Calculated properties

Sc10As3P3 [P-62m]; r2SCAN; formation enthalpy -1.27 eV per atom
ZrAuZn11 [C2/m]; r2SCAN; 4d-projected local density of states at the Fermi level per eV per zirconium atom 0.92; 5d-projected local density of states at the Fermi level per eV per gold atom 0.043; 3d-projected local density of states at the Fermi level per eV per zinc atom 0.005
HfPtSi [Pnma], (112) surface; LDA; electron work function 4.66 eV
xenotime-type LuPO4; r2SCAN; formation enthalpy -3.31 eV per atom; vs measured: formation enthalpy = -1956 kJ/mol (powder, 298.15 K, oxide-melt solution calorimetry)
MgNb2Co3Sb3 [Cc]; HSE06; calculated minimum vertical gap between the valence and conduction bands 1.49 eV; calculated SOC-corrected band gap 1.47 eV; calculated direct band gap with SOC 1.49 eV
SrVF6 [P-1]; r²SCAN+U shifted to the HSE06 gap; zero-frequency electronic refractive index 1.61; high-frequency dielectric constant 2.60; n(589 nm) 1.63; birefringence Δn at long wavelengths 0.061; birefringence Δn at 589 nm 0.065; Vd 42
sulvanite-type Cu3TaSe4; r2SCAN; conduction-band Fröhlich electron–phonon coupling constant 0.129; stabilisation energy of the electron polaron 4.1 meV; electron polaron mass 1.1 m0; dimensionless Fröhlich hole–phonon coupling constant 0.104; stabilisation energy of the hole polaron 3.3 meV; polaron-renormalised hole mass 0.79 m0
V2Mo5 [C2/m], (001) surface, 20.4 Å film; PBEsol; density of electronic states g(E) within roughly 0.2 eV on either side of the Fermi level 0.640 states/eV per atom
MgAg2Ga2 [C2/m]; r2SCAN; principal component of the electric field gradient at the gallium site -5.88 ×10²¹ V/m²; ηQ(Ga) 0.38; absolute value of eQV_zz/h at the gallium nucleus 24.3 MHz; highest pure quadrupole resonance frequency of gallium 12.5 MHz
GaNbO4 [C2/m]; r2SCAN; first moment of the normalized gallium partial phonon density of states 232 cm-1; first moment of the normalized niobium partial phonon density of states 277 cm-1; first moment of the normalized oxygen partial phonon density of states 453 cm-1
MgZn7O8 [Cm], O_i; HSE06; ε(+/0) − Ev 0.52 eV; Ec − ε(+/0) 2.30 eV; ε(0/2−) − Ev 2.73 eV; Ec − ε(0/2−) 0.09 eV
ScTiCo [P-62m]; r2SCAN; G-modulus 28.2 GPa; Young's modulus 78.4 GPa; ν 0.39; mass per unit volume 5.13 g/cc; incompressibility K 117 GPa; universal anisotropy 0.78
Hf2RhNiCu2Al2 [P-4m2]; PBEsol; frequency of the lowest Γ-point optical mode (negative values denote imaginary frequencies) 53.36 cm-1; phonon-limited in-plane resistivity ρab at 300 K 54.77 μΩ·cm; c-axis ρe-ph at 300 K 48.04 μΩ·cm; electron-phonon coupling strength λ 0.676; mean free path of electrons at 300 K 2.877 nm
W2Al5 [P4/mbm]; r2SCAN; real part of the dielectric function at 633 nm -2.5; imaginary part of the dielectric function at 633 nm 21
MnCo [Pnma]; HSE06; calculated band-gap energy 0.00 eV
TlSb2Cl7 [P-1]; r²SCAN+rVV10; formation enthalpy -1.13 eV per atom
α-FeSO4 [Cmcm], at 300 K; r²SCAN+U; frequency ω at which the normalized cumulative κL of 100 nm grains reaches 50% 97 cm-1; frequency ω at which the normalized cumulative κL of 100 nm grains reaches 90% 200 cm-1
AcNiReO6 [P312]; r²SCAN+U; hole effective density of states (Nv) at 300 K 2e+20 per cm³; spacing between the uppermost valence band and the next one of like spin 0.00 eV; E_VBM − E_VBM(opposite spin) 0.44 eV
thortveitite-type Zn2P2O7, S_O, 8j site at (0.22, 0.15, 0.22); r²SCAN with HSE06 band edges; luminescence band width at 300 K for capture of an electron by the defect with charge +2 1.14 eV
Ni3Pd3S8 [R-3m]; r2SCAN; formation enthalpy -0.39 eV per atom
V6FeSn [Pm-3]; r2SCAN (remark: With all its spins parallel, the crystal lies 6.2 meV per spin above this order in r2SCAN, which is far less than in the model. So its spins don't follow the model, and none of these values can be relied on); AFM–PM transition temperature TN 191 K; TMF 273 K; Curie-Weiss temperature θCW -253 K; magnon bandwidth 251 meV; spin-wave velocity vsw (maximum) 25 km s⁻¹; minimum spin-wave velocity 12 km s⁻¹
AuSn4Sb5 [I4/mmm]; r²SCAN+rVV10; formation enthalpy 0.02 eV per atom
amorphous Si0.8B0.2O0.95N0.633; r²SCAN+rVV10 (remark: a learned potential made the glass); compressional wave velocity 7.82 km s⁻¹; vT 4.51 km s⁻¹
Bi2WO6 [C2/m]; r2SCAN; principal component of the electric field gradient at the tungsten site -21.7 ×10²¹ V/m²; ηQ(W) 0.61
TiAlN2 [P3m1]; r²SCAN-L; density of electronic states g(E) within roughly 0.4 eV on either side of the Fermi level 0.458 states/eV per atom
half-Heusler ZrRuTe; PBEsol; elastic modulus C44 64.25 GPa; Voigt-Reuss-Hill Poisson ratio ν_VRH 0.313; polycrystalline longitudinal sound velocity 5.290 km s⁻¹; transverse acoustic velocity vT in polycrystalline form 2.761 km s⁻¹; ΘD (elastic) 337.2 K
MgPtO3 [R3c]; r2SCAN; u_rms of Mg along c at 298 K 0.070 Å; Mg RMS displacement ⊥ c at 298 K 0.066 Å; u_rms of Pt along c at 298 K 0.047 Å; Pt RMS displacement ⊥ c at 298 K 0.047 Å; u_rms of O along c at 298 K 0.069 Å; O RMS displacement ⊥ c at 298 K 0.064 Å
K2Cd(SeO3)2 [R-3m], interstitial Cd; r²SCAN with HSE06 band edges (remark: further charges may be stable); 0–0 transition energy for hole capture starting from charge state 0 3.11 eV; Franck–Condon relaxation energy on hole trapping by the 0 charge state 1.32 eV; average phonon energy for hole capture in charge state 0 32 meV; Huang–Rhys factor (lower bound) for hole capture in the 0 charge state 40.7; classical energy barrier for hole capture by multiphonon emission at charge 0 0.61 eV; luminescence peak if a centre of charge 0 captures a hole radiatively 1.79 eV
HfV(PO4)3 [R3c]; HSE06; calculated minimum vertical gap between the valence and conduction bands 2.63 eV; calculated SOC-corrected band gap 2.62 eV; calculated direct band gap with SOC 2.63 eV
Eu(OH)Br [C2/m]; r2SCAN; average Bader charge of Eu 1.59 e; average Bader charge of O -1.34 e; average Bader charge of H 0.56 e; average Bader charge of Br -0.81 e
MgZr4Ag [P4/mmm]; EAM (force field); frequency of the lowest Γ-point optical mode (negative values denote imaginary frequencies) 63.66 cm-1
Mn3Pt7 [C2/m]; r2SCAN; 3d-projected local density of states at the Fermi level per eV per manganese atom 0.23; 5d-projected local density of states at the Fermi level per eV per platinum atom 0.71